Q: What does r²SCAN + spin-orbit coupling give for conduction-band electrons in GeAsSe (C2/m) (remark: The undoped crystal's own electrons and holes change the coefficient by 10 μV/K or more up to 10¹⁸ per cm³ at 600 K and up to 10¹⁹ at 900 K, and the second set's often at heavier doping and lower temperature too. Those values hang on the gap, and on giving electrons and holes the same relaxation time. r2SCAN usually makes a gap too narrow. HSE06 gives these bands a gap of 1.06 eV)?
A: The highest power factor over relaxation time (300 K) is 19 ×10¹⁰ W/(m K² s), the highest power factor over relaxation time (600 K) is 47 ×10¹⁰ W/(m K² s) and the highest power factor over relaxation time (900 K) is 75 ×10¹⁰ W/(m K² s).

Task: estimate the r2SCAN result for a crystalline CrMo/a-Al2O3 stack, with 4.5 O/nm² at the interface (remark: a learned potential made the glass).
Answer: work function of the parted electrode 4.914 eV and unrelaxed work of separation 1.628 J/m²

Task: estimate the r²SCAN+rVV10 with HSE06 band edges result for a native tellurium interstitial in Cu2SiTe3 (Cc) (remark: further charges may be stable).
Answer: transition level above valence band (0/-2) 0.76 eV and transition level below conduction band (0/-2) 0.11 eV

Task: estimate the HSE06 result for In4N2PAs (Pm).
Answer: lowest optical phonon at the zone centre (negative if imaginary) 44.13 cm⁻¹

Task: estimate the r²SCAN+rVV10 with HSE06 band edges result for a native antimony interstitial in ScSb3Te6 (R-3m) (at the defect's most favorable μ limit) (remark: further charges may be stable).
Answer: formation energy with Fermi level at valence band top (charge +1) 1.51 eV

Experiment gives CrRhAs (P-62m) a Debye temperature of 232 K (single crystal, calorimetric, T^3 term of the low-temperature heat capacity).
Q: What does r2SCAN give for CrRhAs (P-62m)?
A: The highest phonon frequency is 288 cm-1, the mean phonon frequency is 170 cm-1, the Debye temperature of the mean phonon frequency is 325 K, the widest phonon gap is 6 cm-1, the zero point energy is 31.6 meV/atom and the isochoric specific heat at 298 K is 0.306 J/(g K).

Q: What does HSE06 give for substitutional hafnium on the calcium site in CaPt4Si2 (P4_2/mnm) (site fraction 1/4) (remark: doubtful: it includes the strain energy of another functional's geometry)?
A: The substitution energy is 0.53 eV.

Task: estimate the r2SCAN result for Na4BiPu3S8 (R-3m).
Answer: vibrational free energy (50 K) 29 meV/atom, vibrational free energy (100 K) 24 meV/atom, vibrational free energy (200 K) 4 meV/atom, vibrational free energy (298 K) -27 meV/atom, vibrational free energy (600 K) -167 meV/atom and vibrational free energy (1000 K) -411 meV/atom

Q: What does r²SCAN with HSE06 band edges give for a vacant zinc site in ordered ZnSe0.25S0.75 (P-43m) (remark: further charges may be stable)?
A: The emission width at 300 K (electron capture at charge -1) is 0.35 eV.

Task: estimate the r²SCAN+U result for La2VO5 (P2_1/m).
Answer: density 5.54 g/cm³ and energy above competing phases 41 meV/atom

Task: estimate the r2SCAN result for Sr2PtGa4Ge3 (P-4m2).
Answer: volume 21.1 Å³/atom

Task: estimate the r²SCAN+U result for Ba2Ce(CO3)3F (P2_1/m) (remark: without LO-TO splitting).
Answer: highest zone-center phonon 1509 cm-1

Task: estimate the phonons alone in r²SCAN, at 300 K result for PdP3 (palladium triphosphide) (Im-3).
Answer: mean free path of electrons at 300 K in r2SCAN 3.3 nm

Task: estimate the HSE06 result for Sr3Ce2ZrAs6 (C2/m).
Answer: calculated band gap 0.65 eV

Task: estimate the r2SCAN result for LaLuSe2 (R-3m).
Answer: formation energy -2.03 eV/atom

Q: What does r2SCAN give for LiInSiO4 olivine?
A: The elastic constant (C44) is 51.5 GPa, the elastic constant (C55) is 65.4 GPa and the elastic constant (C66) is 62.4 GPa.

Task: estimate the r2SCAN result for SrBiO3 (R-3).
Answer: magnetic moment 0.00 μB/atom

Q: What does r²SCAN+rVV10 give for Cs2LaYSe4 (P-3m1)?
A: The electron density of states mass is 1.3 m_e, the effective density of conduction states at 300 K is 3.8e+19 per cm³, the distance to the next conduction band is 0.26 eV, the hole mass is 1.2 m_e, the hole density of states mass is 2.6 m_e and the effective density of valence states at 300 K is 1.1e+20 per cm³.

Task: estimate the r2SCAN result for V5B2P (I4/mcm).
Answer: mean interband ε2 from 800 to 2500 nm 46

Q: What does r2SCAN give for LaCo2Zn (Pmma)?
A: The magnetic moment is 0.76 μB/atom.

Q: What does r2SCAN give for AgAl(SeO4)2 (P-3)?
A: The electron effective mass is 0.48 m_e.

Task: estimate the r²SCAN+rVV10 result for Cu5InTe4 (P-1).
Answer: magnetic moment 0.00 μB/atom

Task: estimate the r²SCAN+rVV10 result for Cu2ZnSnTe3Se (Cm) (at 300 K).
Answer: median free path (heat carriers) 140 nm, median speed (heat carriers) 1.9 km/s and median lifetime (heat carriers) 60 ps

Task: estimate the r2SCAN result for Y4Ir3Cu (P4/mmm).
Answer: net spin moment (with spin-orbit coupling) 0.55 μB per formula unit

Task: estimate the r2SCAN result for MnIrS3 (R-3).
Answer: site moments (Mn) 3.89 μB, site moments (Ir) -0.05 μB and site moments (S) -0.04 μB

Task: estimate the r²SCAN+rVV10 result for Ba2YbInSe5 (Cmc2_1).
Answer: states at the Fermi level per eV per atom of its element (Ba 5d) 0.013, states at the Fermi level per eV per atom of its element (Yb 5d) 0.014, states at the Fermi level per eV per atom of its element (Yb 4f) 0.86, states at the Fermi level per eV per atom of its element (In 5s) 0.001, states at the Fermi level per eV per atom of its element (In 5p) 0.003 and states at the Fermi level per eV per atom of its element (Se 4p) 0.12

Task: estimate the PBEsol result for VFeCo6 (P-6m2) (remark: doubtful).
Answer: density of states within about 0.2 eV of the Fermi level 1.081 states/eV per atom, spin polarisation near the Fermi level -42.62 %, largest spin moment on one atom 2.205 μB, shear modulus (Hill average) 114.0 GPa, Young's modulus (Hill average) 273.9 GPa and elastic constant C11 364.2 GPa

Task: estimate the r²SCAN+rVV10 result for ZnInGaTeSe3 (P1).
Answer: gap slope with pressure 57.2 meV/GPa, calculated gap slope with log volume -2.24 eV, calculated least direct gap slope with log volume -2.24 eV and hydrostatic bulk modulus 39.2 GPa

Q: What does r2SCAN give for BiPd6O8 (Fm-3m)?
A: The reflectance (450 nm) is 35 %, the reflectance (550 nm) is 30 %, the reflectance (633 nm) is 32 % and the reflectance (650 nm) is 31 %.

Q: What does r²SCAN+U give for Mn2W3O8 (P63mc)?
A: The largest atomic moment is 4.18 μB, the magnetisation is 0.00 T and the lead of parallel spins over the best other order is -13 meV per magnetic atom.

Task: estimate the r2SCAN result for Y2Co3Al14 (P63/mmc).
Answer: resistivity times mean free path along worst axis 47.1 ×10⁻¹⁶ Ω m²

Q: What does HSE06 give for C20H12Cl2N2Pd (P-1)?
A: The calculated least direct gap is 2.83 eV and the calculated band gap with spin-orbit coupling is 2.70 eV.